DFT results

With HSE06+D3, we obtain for cubic osmium diselenide (space group Pa-3) a calculated min. direct gap of 0.91 eV and a theoretical density of 11.39 g/cm3. With PBEsol+DMFT at 600 K with a fixed double counting, paramagnetic, we obtain for LuFe4Si2 (space group P42/mnm) (double counting: fixed, kelvin: 600) a DMFT-calculated electronic gap of the paramagnet of 0.0 eV, a DFT+DMFT mass enhancement factor of 2.4, a DMFT Sommerfeld coefficient per mole of formula units of 61.0 mJ/(mol K²), a largest long-lived local moment along one axis in paramagnetic DMFT of 1.0 Bohr magnetons and a maximum DMFT instantaneous local moment √⟨m_z²⟩ of 2.03 Bohr magnetons. Calculations on a B_C center (site 1 of 2) in rhombohedral SnSi3C4 (space group R3m) (under -0.5% of biaxial strain in the (111) plane (on the ordered crystal's own axes), 1 in 16) with DFT (PBEsol) (remark: doubtful) yield a net spin magnetization integrated over the cell of 0.000 Bohr magnetons and a largest on-site spin moment of 0.000 Bohr magnetons. Calculations on monoclinic FeNiP4 (space group P21) with hybrid DFT (HSE06) yield a calculated min. direct gap of 1.03 eV. Calculations on trigonal Ca3Be4Zn2As6 (space group P-3m1) with r2SCAN+rVV10 yield an E_form of -0.8 eV per atom. With HSE06 with charge correction, with the valence edge from PBE+U shifted to HSE06, we obtain for barium in Al6Ga16In14N36 of thickness 6 nm a defect energy level relative to the valence band maximum of 1.141 eV. Calculations on rhombohedral Ba2SbI (space group R-3m) with r2SCAN+rVV10 yield a mean atomic volume of 45 Å³/atom. Calculations on hexagonal W2NbC3 (space group P-6m2) with DFT (r2SCAN) yield an E_form of -0.2 eV per atom. With DFT (PBEsol), we obtain for tungsten a mean atomic volume of 16 Å³/atom. Measurements on it find a volume of 15.85 Å³/atom (298 K, diffraction). With PET-OMat-S (machine-learned potential), we obtain for hexagonal SrMgGe (space group P-6m2) a VRH shear modulus G of 17.97 GPa, an aggregate Young's modulus Y (VRH) of 45.38 GPa, a c11 of 78.40 GPa, a c12 of 26.03 GPa, a c13 of 22.61 GPa and a c33 of 28.15 GPa. Calculations on tetragonal rubidium uranate (space group I4/mmm) with r2SCAN+rVV10 yield a shear modulus of elasticity of 27 GPa and a tensile modulus of 70 GPa. Calculations on hexagonal KAuSb (space group P63/mmc) with r2SCAN+rVV10 yield a theoretical density of 6.37 g/cm3, an E_coh per atom of 2.91 eV per atom and a DOS at the Fermi level of 0.55 per eV per atom. With DFT (PBEsol), we obtain for hexagonal beryllium (space group P63/mmc) a K_0 of 124 GPa. Measurements on it find a bulk modulus of 110 GPa (hcp, 298 K, annealed). Calculations on GdPtGe (space group Pnma) with DFT (r2SCAN) yield a theoretical density of 11.89 g/cm3, an E_coh per atom of 5.70 eV per atom and a DOS at the Fermi level of 0.44 per eV per atom. Calculations on a 2D form of BiAsS3 with PBE+D3(BJ) (remark: doubtful: it includes the strain energy of another functional's geometry) yield an E_form of -0.2 eV per atom. With DFT (PBE), we obtain for orthorhombic Tl-2201 (space group Cmce) (-1.6% biaxial strain in the (001) plane) an a of 5.425 Å, a b of 23.46 Å, a c-axis length of 5.656 Å, a theoretical density of 7.776 g/cm3, a mean nearest-neighbor separation of 2.149 Å and a d_min(Tl–first shell) of 2.029 Å. Measurements on Tl2Ba2CuO6 (Cmce) find a = 5.465, b = 23.246, c = 5.497 Å (diffraction, on the paper's own axes). Measurements on unstrained Tl2Ba2CuO6 (I4/mmm) find a density of 8.06 g/cm³. With DFT (LDA), we obtain for orthorhombic SiPt (space group Pmma) a calculated electronic band gap of 0.0 eV. In experiments on SiPt (phase not stated), the band gap is 0 eV (metallic, no gap). Calculations on triclinic LiNbI2Br4 (space group P1) with HSEsol yield a calculated electronic band gap of 1.7 eV. Calculations on tetragonal Sc2Pt2In (space group P4/mbm) with DFT (r2SCAN) yield a total magnetic moment per atom of 0.0 μB/atom. With DFT (r2SCAN), we obtain for tetragonal ZrW2O6 (space group P42/mnm) a shear modulus of elasticity of 95 GPa and a tensile modulus of 252 GPa. Calculations on titanium nitride (+1.2% uniaxial strain along [001]) with DFT (PBEsol) yield a basal-plane resistivity due to electron-phonon scattering at 300 K of 14.15 uOhm cm, a phonon-limited electrical resistivity ρ_c at 300 K of 16.91 uOhm cm, a total EPC strength λ of 0.694 and a 300 K electron mean free path of 4.148 nm. Measurements on unstrained TiN (NaCl type, Fm-3m) find a resistivity of 22 μΩ cm. Measurements on unstrained TiN (face-centred cubic, Fm-3m) find a resistivity of 25 μΩ cm (298 K). Calculations on orthorhombic Ba2CoMnO6 (space group Pmma) with r2SCAN+U yield an E_form of -2.2 eV per atom. With DFT (r2SCAN), we obtain for cubic Li2MnIn (space group F-43m) a total magnetic moment per atom of 1.0 μB/atom. Calculations on B1 hafnium nitride (at 12 GPa) with PET-OMAD-S (machine-learned potential) (remark: without LO-TO splitting) yield an ω_max(Γ) of 552 cm^-1. Calculations on Pb2ZnF6 (space group Cm) with hybrid DFT (HSE06) yield an E_form of -2.4 eV per atom. Calculations on orthorhombic iodine monobromide (space group Cmcm) with r2SCAN+D4 yield a frequency of the lowest-lying optical mode of 34 cm^-1, a highest optical phonon frequency for q → 0 including the nonanalytic term of 188 cm^-1, a total bandwidth of hyperbolic dispersion of 90 cm^-1 and a wavenumber of the lowest infrared-active vibration of 57 cm^-1. With DFT (PBE), we obtain for alpha-tin (space group Fd-3m) a near-Fermi-level density of states (DOS, window half-width ≈ 0.2 eV) of 0.065 states/eV per atom. With optB88-vdW, we obtain for rhombohedral Sr3AsP (space group R-3) a total magnetic moment per atom of 0.0 μB/atom. Calculations on tetragonal Rb2BaSnPo4 (space group I-42m) with r2SCAN+rVV10 yield a total magnetic moment per atom of 0.0 μB/atom. Calculations on Be2TaVGa2 (space group P-6m2) with MACE-MPA-0 (machine-learned potential) yield a softest optical mode frequency at q = 0 (negative if unstable) of 145.8 cm^-1. Calculations on Ge:Ga ([Ga] = 10^20.27 cm⁻³) grown at 800 °C with VASP (PBEsol with hybrid band edges) (remark: in holes, at the solubility limit) yield a log10 doping limit (cm⁻³) of 20.58. With hybrid DFT (HSE06), we obtain for monoclinic GeH2·NH3·H2O (space group P21) a calculated min. direct gap of 3.79 eV.